First-principles data

formula; symmetry; case; method; remark; result; measured
amorphous Ge15Te78Se7 (at.%); -; -; r²SCAN+rVV10; a learned potential made the glass; "phonon entropy Sph (T = 300 K) 5.89 k_B per atom; energy of zero-point motion 19.0 meV/atom"; -
Au1 Cl8 H2 Tl1; P-1; -; r²SCAN+rVV10; -; "CV at 50 K 110 J/(mol K); CV at 100 K 175 J/(mol K); CV at 200 K 230 J/(mol K); CV at 298 K 253 J/(mol K); CV at 600 K 276 J/(mol K); CV at 1000 K 287 J/(mol K)"; -
TlAgThSe3; Cmcm; -; r²SCAN+rVV10; -; "vibrational contribution to the entropy at 50 K 63.6 J/(mol K); vibrational contribution to the entropy at 100 K 134.4 J/(mol K); vibrational contribution to the entropy at 200 K 226.8 J/(mol K); vibrational contribution to the entropy at 298 K 283.8 J/(mol K); vibrational contribution to the entropy at 600 K 387.0 J/(mol K); vibrational contribution to the entropy at 1000 K 463.2 J/(mol K)"; -
Ba2 Ca1 Cu1 F14 Ga2; C2/c; -; r²SCAN; -; "vibrational contribution to the entropy at 50 K 46 J/(mol K); vibrational contribution to the entropy at 100 K 150 J/(mol K); vibrational contribution to the entropy at 200 K 354 J/(mol K); vibrational contribution to the entropy at 298 K 514 J/(mol K); vibrational contribution to the entropy at 600 K 832 J/(mol K); vibrational contribution to the entropy at 1000 K 1082 J/(mol K)"; -
Lu4FeZn3; P4/mmm; -; PBEsol+DMFT; -; electronic specific-heat coefficient γ 16.352 mJ/(mol K²); -
Ag6 Au1 Ge1; Amm2; -; r²SCAN; -; "hull distance 74 meV/atom; cohesive energy of the solid 3.02 eV/atom; electronic DOS g(EF) 0.27 per eV per atom; γ_band 5.12 mJ/(mol K²); density ρ 10.99 g/cm³; E_form (SOC) 0.042 eV/atom"; -
Ba1 Ca3 Pd1; Cm; -; r²SCAN; -; "hull distance 37 meV/atom; cohesive energy of the solid 2.78 eV/atom; electronic DOS g(EF) 0.69 per eV per atom; γ_band 8.10 mJ/(mol K²); density ρ 3.02 g/cm³"; -
Fe3 Ni12 Ti1; P4/mmm; -; r²SCAN; -; "hull distance 17 meV/atom; cohesive energy of the solid 4.85 eV/atom; electronic DOS g(EF) 0.59 per eV per atom; γ_band 22.4 mJ/(mol K²); density ρ 8.67 g/cm³"; -
Ag2 Ni1; C2/m; under an applied pressure of 16 GPa; PBEsol+DMFT; -; electronic specific-heat coefficient γ 7.713 mJ/(mol K²); -
B2 nickel monoaluminide (NiAl); Pm-3m; -; first-order quasi-harmonic phonons in HSE06 (with r²SCAN's k-mesh correction); -; "orientationally averaged CLTE at T = 300 K calculated with HSE06 12.3 ppm/K; average linear CTE (300–1000 K, HSE06) 13.3 ppm/K; average Grüneisen parameter at 300 K (HSE06) 1.95; HSE06 thermal pressure coefficient at 300 K 6.16 MPa/K; Reuss bulk modulus BR at 300 K (HSE06) 162.5 GPa; heat capacity at constant pressure at 300 K by HSE06 46.0 J/(mol K)"; linear thermal expansion coefficient 15.1 10⁻⁶/K (B2 (CsCl type)), bulk modulus 166 GPa, heat capacity 45.9 J/(mol K) (300 K)
ScAuIn; F-43m; -; r²SCAN; -; "lowest zone-center optical phonon frequency (negative if imaginary) 130.9 1/cm; average linear CTE at 300 K 11.05 ppm/K; macroscopic Grüneisen parameter at 300 K 1.704; heat capacity at constant pressure (300 K) 75.39 J/(mol K); entropy at 298.15 K 121.26 J/(mol K)"; -
Sc2V4O9; P2/c; -; r²SCAN+U; -; "vibrational contribution to the entropy at 50 K 6 J/(mol K); vibrational contribution to the entropy at 100 K 38 J/(mol K); vibrational contribution to the entropy at 200 K 140 J/(mol K); vibrational contribution to the entropy at 298 K 238 J/(mol K); vibrational contribution to the entropy at 600 K 464 J/(mol K); vibrational contribution to the entropy at 1000 K 645 J/(mol K)"; -
Cu1 Ni5 Zn2; I4/mmm; -; PBEsol+DMFT; -; electronic specific-heat coefficient γ 42.808 mJ/(mol K²); -
Hf1 Ni2 Si2; I4/mmm; -; PBEsol+DMFT; -; electronic specific-heat coefficient γ 5.660 mJ/(mol K²); -
F1 P1 S2; Pnna; -; r²SCAN+rVV10; -; "vibrational contribution to the entropy at 50 K 12.8 J/(mol K); vibrational contribution to the entropy at 100 K 31.6 J/(mol K); vibrational contribution to the entropy at 200 K 67.6 J/(mol K); vibrational contribution to the entropy at 298 K 96.8 J/(mol K); vibrational contribution to the entropy at 600 K 158.0 J/(mol K); vibrational contribution to the entropy at 1000 K 206.8 J/(mol K)"; -
Fe1 Ge2 La2 Ru1; P-4m2; 1/1 SL; PBEsol+DMFT; -; electronic specific-heat coefficient γ 17.742 mJ/(mol K²); -